Calculated properties

DFT-r2SCAN predicts that a Cs$_2$In$_2$(Te$_4$O$_{10}$)(TeO$_3$)$_2$(11$\bar{1}$) slab [P$\bar{1}$, #2] (terminated by O over O (out of CsO$_2$), CsO (out of CsO$_2$) and Te, from the bulk band edges) has a surface IP of 6.1 eV.

optB86b-vdW predicts that CaGeO3 perovskite [Pnma] has a volume per atom of 11 Å³/atom. Experimentally, CaGeO3 (Pnma) has a volume of 10.32 Å³/atom (diffraction).

BEEF-vdW gives Ni$_3$Si [Pm$\bar{3}$m, #221] a volume per atom of 11 Å³/atom.

PET-OMat-S (machine-learned potential) predicts that a neutral Cl antisite on the Br site in Rb$_2$MnCl$_5$Br [I4mm, #107] (36-atom cell, chemical potentials of the pure elements) has a formation enthalpy of -0.5 eV.

TASK predicts that GeI4 [I-42m] (at 6 GPa) has a m$_e$* of 0.40 m0.

DFT-r2SCAN gives MgZnPdO$_4$ [Imma, #74] (at T = 300 K) a lattice thermal conductivity κ$_L$ of 27 W m-1 K-1, a lattice thermal conductivity without isotope scattering of 27 W m-1 K-1, a phonon thermal conductivity κ$_{ph}$ in grains of size 100 nm of 11 W m-1 K-1, a thermal diffusivity of the lattice of 9.4 mm²/s, a ρc_v of 2.83 MJ/(m³ K) and a heat-capacity-weighted anharmonic linewidth (% of frequency) of 0.82.

DFT-r2SCAN predicts that Ca2Pd3Ga4Si [P-4m2] has a σ$_{abs}$/V for a small spherical nanoparticle in water at λ = 400–700 nm of 25 μm²/μm³ and a σ$_{abs}$/V for a small spherical nanoparticle in water at λ = 700–1350 nm of 4.4 μm²/μm³.

r2SCAN+U gives AgCr$_3$O$_8$ [C2/m, #12] a phonon free energy at 50 K of 74 meV atom⁻¹, a phonon free energy at 100 K of 73 meV atom⁻¹, a phonon free energy at 200 K of 62 meV atom⁻¹, a phonon free energy at 298 K of 45 meV atom⁻¹, a phonon free energy at 600 K of -42 meV atom⁻¹ and a phonon free energy at 1000 K of -211 meV atom⁻¹.